Simulation summary

r²SCAN+rVV10 predicts that ZnSiP (Cm) has a reflectivity for light of wavelength 450 nm of 40 %, a reflectivity for light of wavelength 550 nm of 35 %, a reflectivity for light of wavelength 633 nm of 35 % and a reflectivity for light of wavelength 650 nm of 35 %. r²SCAN predicts that Al<sub>2</sub>CuZr (P4/mmm) has a lowest ω<sub>opt</sub>(Γ) (< 0 if imaginary) of 112.3 cm-1. r²SCAN predicts that Cu<sub>5</sub>Pd<sub>6</sub>Si (Cmmm) has a reflectivity for light of wavelength 450 nm of 52 %, a reflectivity for light of wavelength 550 nm of 60 %, a reflectivity for light of wavelength 633 nm of 64 % and a reflectivity for light of wavelength 650 nm of 65 %. r²SCAN+rVV10 gives monoclinic Bi₂AlO₅ (P2₁) a mean atomic volume of 13.0 A^3/atom. PBEsol+DMFT predicts that nickel incorporated on the ruthenium sublattice (8-fold site) in Al<sub>4</sub>CoRhRu<sub>2</sub> (R3m) (1/8 substitution) has a maximum dynamically screened moment of a d shell in the paramagnetic state of 0.269 μB and a max. instantaneous d moment of 1.373 μB. r²SCAN predicts that Ca<sub>3</sub>As<sub>2</sub> (calcium arsenide) (Pnma) has a calculated smallest direct gap of 1.16 eV. r²SCAN+rVV10 with HSE06 band edges predicts that Se on Mo's site in WMoSe4 (Cmm2) (remark: further charges may be stable) has a ZPL of the conduction-band-to-defect transition (initial charge state 0) of 0.78 eV, a relaxation energy E<sub>rel</sub> (electron capture, initial charge 0) of 0.16 eV, a mean phonon energy of the q → q − 1 electron-capture transition with q = 0 of 11 meV, a classical CC-diagram barrier to nonradiative electron trapping by a defect of charge 0 of 0.62 eV, a luminescence peak if a centre of charge 0 captures an electron radiatively of 0.63 eV and an emission linewidth at 300 K for electron capture by the 0 charge state of 0.21 eV. r²SCAN gives ordered Ba<sub>0.5</sub>Sr<sub>0.5</sub>Sn<sub>3</sub> (R-3m) a Ba-5d N(E<sub>F</sub>) per eV per Ba atom of 0.31, a Sr-4d N(E<sub>F</sub>) per eV per Sr atom of 0.45, a Sn-5s N(E<sub>F</sub>) per eV per Sn atom of 0.057 and a Sn-5p N(E<sub>F</sub>) per eV per Sn atom of 0.41. r²SCAN+rVV10 gives the tetragonal ditantalum silicide (101)/monoclinic indium tantalate (010) interface a minimum distance across the interface d<sub>min</sub> of 2.04 Å and an interfacial dipole energy of 0.31 eV. BEEF-vdW gives phenacite-type lithium tungsten oxide a mean atomic volume of 14.3 A^3/atom. Experimentally, Li2WO4 (R-3) has a volume of 13.61 Å³/atom (diffraction). HSE gives Hf<sub>3</sub>RhS<sub>6</sub> (R-3) a largest unsigned sphere-projected magnetic moment among rhodium sites of 1.12 μB. r²SCAN gives Pt<sub>3</sub>Ni<sub>2</sub>La (P6/mmm) a (ρλ)_max (worst transport axis) of 14.5 ×10⁻¹⁶ Ω m².